First-principles data

At the r²SCAN0 level, C15 GdFe2 [#227] shows a formation enthalpy of 0.08 eV atom⁻¹. In the lab, GdFe2 (Fd-3m) shows a formation enthalpy of -0.12 eV per atom (at 298 K, by solution calorimetry).
According to r²SCAN shifted to the HSE06 gap, K2MgZrMo4O16 [C2/m] has a n (E ∥ b, λ = 589 nm) of 1.87, a c-axis refractive index at 589 nm of 1.88 and a RI (589 nm, ⊥ bc plane) of 1.92.
According to r2SCAN meta-GGA, Sr5Cu2N4 [#130] has a m_e* in the ab plane of 0.60 mₑ and a m_e* along c of 0.92 mₑ.
According to r2SCAN meta-GGA, Co5Ir4 [#139] has a volume scaling exponent of the magnetic moment of 1.34 and an incompressibility K of 268 GPa.
At the r²SCAN with spin–orbit coupling level, ScMn2Pt9 [#123] shows a magnetization due to electron spin of 0.58 T.
According to r2SCAN meta-GGA, Cu2ZnGa [Pmmn] has a V/N of 12.8 A^3/atom.
According to r2SCAN meta-GGA, Rb2Mg5P4 [#63] has an energy separation between the two highest valence bands of 0.00 eV.
According to r²SCAN+rVV10, TlRe6Se8Cl3 [P-1] has a net spin moment of 0.00 μB per atom.
According to r²SCAN with spin–orbit coupling, holes in the valence band of NaY(BH4)4 [#63] has a maximum power factor divided by relaxation time at 300 K of 13 ×10¹⁰ W/(m K² s), a maximum power factor divided by relaxation time at 600 K of 14 ×10¹⁰ W/(m K² s) and a maximum power factor divided by relaxation time at 900 K of 13 ×10¹⁰ W/(m K² s).
At the r2SCAN meta-GGA level, GaAl6P4As3 [#160] (under biaxial strain of +2% in the (11-20) plane, other dimensions fixed) (remark: without LO-TO splitting) shows a maximum zone-center phonon frequency (no LO-TO splitting) of 450 1/cm.
According to r2SCAN meta-GGA, Ba6RhPtAu2 [#146] has an Au 5d PDOS per atom integrated over occupied states of 9.9 and a DOS-weighted average of E − E_F over occupied Au 5d states of -4.69 eV.
At the r²SCAN+rVV10 with HSE06 band edges level, a sodium antisite on the gallium site (Na(Ga)) in K6Na3GaSb4 [#194] (defect formation energy minimized over growth conditions) shows a midgap formation energy of 1.32 eV.
At the HSE06 hybrid DFT level, NaLiFeCl5 [C2/c] shows a theoretical energy band gap of 2.84 eV.
At the rVV10 level, Zn2SiGeSe6 [#146] (+0.75% uniaxial strain parallel to [0001]) (remark: without LO-TO splitting) shows a maximum zone-center phonon frequency (no LO-TO splitting) of 319 1/cm.
At the r2SCAN meta-GGA level, Sc2Ir5P2 [#123] shows an Eliashberg coupling constant λ of 0.24, a relative contribution of the three lowest phonon branches to λ of 15 %, a superconducting transition temperature of 0.00 K, an anisotropic superconducting transition temperature of 0.00 K, an electronic specific heat coefficient γ including electron-phonon enhancement of 8.2 mJ/(K² mol of formula units) and a DOS at E_F summed over both spin channels of 0.31 per eV per atom.
At the r²SCAN with HSE06 band edges level, a titanium antisite on the strontium site (Ti(Sr)) in cubic SrTiO3 (remark: further charges may be stable; The perfect crystal gains by a distortion that a defect or a carrier set off in another calculation, so it is probably unstable at 0 K, and these numbers are for the undistorted form) shows a (+/2+) CTL above the VBM of 2.64 eV.
At the r²SCAN+rVV10 level, TlTbS2 [#166] (calculated at 300 K) shows a 100 × F_cubic/F_harmonic at classical thermal displacements of 20, a percentage contribution of four-phonon processes to the scattering of heat-carrying phonons of 21 and a percentage of lattice thermal conductivity from wave-like tunnelling of 4.
According to r²SCAN+U, CrV2O6 [P42/mnm] has a Drude plasma energy ħΩ_p of 0.50 eV, an RMS Fermi velocity of 1.18 ×10⁵ m/s, a λ × ρ_0 of 254 ×10⁻¹⁶ Ω m², a minimum plasma frequency of 0.43 eV, a maximum plasma energy ħω_p of 0.61 eV and a product of resistivity and electron mean free path along the most favourable axis of 179 ×10⁻¹⁶ Ω m².
According to r2SCAN meta-GGA, FeCo4Al3 [#123] (remark: the magnetic order is undecided) has a largest local moment of 3.03 Bohr magnetons, a volume magnetization μ_0M of 0.70 T, a Fermi-level spin polarization magnitude of 45 % and a min(E_non-FM) − E_FM of 0.0 meV per magnetic atom.
At the r2SCAN meta-GGA level, the (114) surface of CuGa3As2Te2 [P-4m2] (remark: on (114), C next to Ga, O to As) shows a r2SCAN CO2(g) dissociative chemisorption barrier of 2.238 eV.
According to PET-OMAD-S (machine-learned potential), BaAs3 [#12] (ε = +2% along [001], all other strain components zero) has a strain energy of 1.945 meV atom⁻¹ and a tension-positive uniaxial stress of 1.116 GPa.
At the r²SCAN and r²SCAN+rVV10 level, ZnInGaTe2Se2 [#1] (remark: signs depend on the cell's orientation) shows an electro-optic coefficient r21 of 0.64 pm/V, an electro-optic coefficient r11 of -0.48 pm/V, an electro-optic coefficient r53 of -0.46 pm/V, an electro-optic coefficient r62 of 0.42 pm/V, an electro-optic coefficient r12 of 0.37 pm/V and an electro-optic coefficient r33 of 0.34 pm/V.
According to r2SCAN meta-GGA, AgAu2In2 [#127] has an electric field gradient V_zz at Ag of 9.35 ×10²¹ V/m², a (V_xx − V_yy)/V_zz at the Ag site of 0.00, an electric field gradient V_zz at In of 8.22 ×10²¹ V/m², a (V_xx − V_yy)/V_zz at the In site of 0.38, a magnitude of the In quadrupole coupling constant of 153 MHz and a highest In NQR frequency of 25.3 MHz.
According to HSE06 hybrid DFT, Th2MoO4(AsO4)2 [#15] has a theoretical energy band gap of 5.21 eV.
According to r2SCAN meta-GGA, TcBe22 [Fd-3m] has a 4d-projected local density of states at the Fermi level per eV per technetium atom of 0.50.
According to r²SCAN with spin–orbit coupling, electrons in the conduction band of YWB4 [#55] (remark: The undoped crystal's own electrons and holes change the coefficient by 10 μV/K or more up to 10¹⁸ per cm³ at 300 K, up to 10¹⁹ at 600 K and up to 10²⁰ at 900 K, and the second set's often at heavier doping and lower temperature too. Those values hang on the gap, and on giving electrons and holes the same relaxation time. r2SCAN usually makes a gap too narrow. HSE06 gives these bands a gap of 0.44 eV) has a Seebeck coefficient (1e+18 cm⁻³ doping, 300 K) of -536 μV/K, a Seebeck coefficient (1e+19 cm⁻³ doping, 300 K) of -391 μV/K, a Seebeck coefficient (1e+20 cm⁻³ doping, 300 K) of -207 μV/K and a Seebeck coefficient (1e+21 cm⁻³ doping, 300 K) of -65 μV/K.
According to r2SCAN meta-GGA, CrMn2Zn [Fm-3m] has a free-carrier plasma energy without interband screening of 4.72 eV, a ħω of the lowest plasmon of 14.52 eV, a solar absorptance at zero transmittance of 45 %, a fraction of daylight transmitted by a 10-nm-thick film of 39 % and an absorptive part ε_2 of the interband dielectric function averaged from 800 to 2500 nm of 29.
At the MVS level, CdGaSbSe [#160] shows a theoretical E_g (direct) of 1.603 eV.
At the r²SCAN with HSE06 band edges level, Ti2AlC on an AlAs(001) substrate (remark: this method failed a lab check: a barrier's change between two contacts on one III–V crystal; this method failed a lab check: a barrier's change between two nitrides or other such compounds on Si or Ge) shows an electron injection barrier of 0.75 eV and a hole injection barrier of 1.24 eV.
At the r²SCAN with spin–orbit coupling level, holes in the valence band of 2H-WSe2 (remark: The undoped crystal's own electrons and holes change the coefficient by 10 μV/K or more up to 10¹⁸ per cm³ at 900 K, and the second set's often at heavier doping and lower temperature too. Those values hang on the gap, and on giving electrons and holes the same relaxation time. r2SCAN usually makes a gap too narrow. HSE06 gives these bands a gap of 1.40 eV) shows a Seebeck coefficient (1e+18 cm⁻³ doping, 600 K) of 600 μV/K, a Seebeck coefficient (1e+19 cm⁻³ doping, 600 K) of 404 μV/K, a Seebeck coefficient (1e+20 cm⁻³ doping, 600 K) of 224 μV/K and a Seebeck coefficient (1e+21 cm⁻³ doping, 600 K) of 71 μV/K.
At the DFT (PBEsol) level, ZrTiVN3 [#164] (P-3m1 site ordering, fraction of unlike pairs = 33%) shows a theoretical energy band gap of 0.00 eV.
At the r²SCAN+rVV10 with HSE06 band edges level, the SiO2(110) (rutile structure)/Pb(111) interface shows an electron injection barrier of 2.38 eV.